According to r2SCAN, Y2Ga3Ge2 [C2/m] has an imaginary dielectric function ε_2 (interband only) at 0.5 eV of 57, an imaginary dielectric function ε_2 (interband only) at 0.75 eV of 45, an imaginary dielectric function ε_2 (interband only) at 1 eV of 45, an imaginary dielectric function ε_2 (interband only) at 1.25 eV of 40, an imaginary dielectric function ε_2 (interband only) at 1.5 eV of 37 and an imaginary dielectric function ε_2 (interband only) at 2 eV of 29.

According to r2SCAN+rVV10, BeO (10-10) covered by Co2MnGa (100) has a shortest interatomic distance across the interface of 2.03 Å and an interface dipole of 0.571 eV.

According to PBEsol, NiRu2Hf3 [#139] (I4/mmm order with 67% unlike pairs) has an average volume per atom of 16.3 Å³ per atom.

According to PBEsol, the Sb_Si defect in GaNi4Ir2Si [#115] (1 in 4) has an average DOS within approximately ±0.4 eV of the Fermi level of 1.074 states/eV per atom, a spin polarization near E_F of -15.97 % and a largest local spin magnetic moment μ_spin of 0.379 μB.

At the r2SCAN+rVV10 level, Sr4GeTeI2 [P2/m] shows an average volume per atom of 38.0 Å³ per atom.

At the r2SCAN level, K7Ta(SO4)6 [R-3] shows an average volume per atom of 16.3 Å³ per atom. In the lab, it shows a volume of 15.80 Å³/atom (diffraction).

At the r2SCAN+rVV10 level, C10H16N2O3S4 [#15] shows an electron effective mass along [010] of 5.0 m_e and a m_e*[001] of 9.0 m_e.

At the r2SCAN with HSE06 band edges level, the Se_P defect in orthorhombic CdP2 (site 4a at 0.01 0.73 0.15) (remark: further charges may be stable) shows an ε(+/-) − E_v of 1.44 eV and an E_c − ε(+/-) of 0.67 eV.

At the WC level, Ge2CuS3 [#164] shows a calculated E_g of 0.00 eV.

According to r2SCAN, a Si2O7B2(10-11) slab [#150] (remark: perhaps lowered by a distortion) has a surface energy of 1.23 J/m^2.

At the HSE06 level, Ni2VSi2 [#139] shows a lowest zone-centre optic mode frequency (negative when imaginary) of 131.8 cm-1.

At the r2SCAN+rVV10 level, ZrHg3Se2Cl6 [#164] shows a formation energy per atom of -1.27 eV atom⁻¹.

According to r2SCAN, AlCuLa6 [#139] has a number of 3p electrons per aluminum atom in filled states of 2.0 and a barycentre of the filled part of the Al 3p band referenced to the Fermi energy of -1.38 eV.

According to r2SCAN, Rb2PdN2O4Cl2 [#64] has a modulus of rigidity (G) of 8.4 GPa, an E of 21.5 GPa, a Poisson's ratio (μ) of 0.28, a mass density of 3.25 g/cm³, a bulk modulus under hydrostatic loading of 15.4 GPa and a universal anisotropy of 0.81.

At the r2SCAN level, Mg6IrRh2Cu3 [C2/m] (at 6 GPa) shows a lowest zone-centre optic mode frequency (negative when imaginary) of 62.73 cm-1.

At the r2SCAN level, IrRhCr2 [#65] shows a modulus of the Cr atomic spin moment with SO coupling of 2.77 μB.

At the r2SCAN+SOC level, HfMnCo2 [P4/mmm] shows a μ_orb of Co (spins ∥ c) of 0.044 μB and a Co orbital magnetic moment (spin quantization axis along a) of 0.048 μB.

At the r2SCAN level, Cd4SSe2Te [#12] shows a lowest zone-centre optic mode frequency (negative when imaginary) of -37.28 cm-1.

At the PET-OMAD-S (machine-learned potential) level, Nb2Ca2O7 [#12] shows a lowest zone-centre optic mode frequency (negative when imaginary) of 82.39 cm-1, a direction-averaged lattice contribution to the thermal conductivity at 300 K of 4.425 W m-1 K-1 and an average lattice thermal conductivity of the isotopically pure crystal at 300 K of 4.432 W m-1 K-1.

At the r2SCAN+rVV10 level, antifluorite ReK2Cl6 [#225] shows a T_MF of 35 K, a Curie–Weiss θ of -106 K, a width of the magnon spectrum of 12 meV and a maximum magnon velocity of 9.0 km s⁻¹. When ReK2Cl6 (Fm-3m) is measured, the Curie-Weiss temperature is -90 K (magnetic susceptibility).

At the r2SCAN level, CrLa3N5 [#140] shows a formation energy per atom of -1.40 eV atom⁻¹.

According to r2SCAN, In2STe2 [#44] has a mass density of 5.043 g/cm³, an average distance from each atom to its closest neighbor of 2.582 Å, a lattice parameter along the a axis of 4.395 Å, a unit-cell edge length b of 12.79 Å, a length of lattice vector c of 6.055 Å and a first-shell ⟨d⟩ at the In site of 2.422 Å.

According to r2SCAN, Cd2Li [#180] has an average volume per atom of 19.7 Å³ per atom.

At the r2SCAN level, ordered LaIn0.5Al1.5 [#69] shows a colour parameter L* of 74, an a* value of 1, a b* of -2 and a C*_ab of 2.

According to r2SCAN, MgNa2GeCl6 [#146] has an energy above the hull (EAH) of 50 meV atom⁻¹, a cohesion energy of 3.27 eV atom⁻¹ and a mass density of 2.48 g/cm³.

At the r2SCAN level, Ru5TaHf4 [#123] shows a modulus of rigidity (G) of 98.7 GPa, an E of 257 GPa, a Poisson's ratio (μ) of 0.30, a mass density of 14 g/cm³, a bulk modulus under hydrostatic loading of 219 GPa and a universal anisotropy of 0.12.

According to r2SCAN with HSE06 band edges, Cu on Ba's site in tetragonal BaTiO3 [P4mm] (remark: By its imaginary polar vibration the perfect crystal would distort at 0 K, and these numbers are for the undistorted form) has a number of unpaired electrons per defect of charge +1 of 0.00, a number of unpaired electrons per defect of charge 0 of 1 and a number of unpaired electrons per defect of charge -1 of 0.00.

According to r2SCAN, from the optical spectrum, TaAs [P-6m2] has a plasma frequency of the conduction electrons of 1.92 eV.

According to PBE0, Li_i-N_O in baddeleyite-type HfO2 (remark: N_O–Li_i(+6) may not be converged; N_O–Li_i(+5) may not be converged) has an ε(6+/5+) − E_v of 0.95 eV.

According to r2SCAN, ZnSn2Cd2Se5 [#160] has an effective mass of electrons of 0.55 m_e.

At the r2SCAN level, Mn2CuZn9 [P-1] shows a V_zz at the Mn nucleus of -2.05 ×10²¹ V/m², an asymmetry parameter of the electric field gradient at Mn of 0.35, a Mn quadrupolar coupling magnitude of 16.3 MHz, a highest NQR transition frequency for Mn of 4.79 MHz, a V_zz at the Cu nucleus of -2.28 ×10²¹ V/m² and an asymmetry parameter of the electric field gradient at Cu of 0.29.

At the r2SCAN level, Pd3Zr [#194] shows a V_zz at the Zr nucleus of -4.48 ×10²¹ V/m², an asymmetry parameter of the electric field gradient at Zr of 0.00, a Zr quadrupolar coupling magnitude of 19.1 MHz, a highest NQR transition frequency for Zr of 5.72 MHz, a V_zz at the Pd nucleus of 9.23 ×10²¹ V/m² and an asymmetry parameter of the electric field gradient at Pd of 0.07.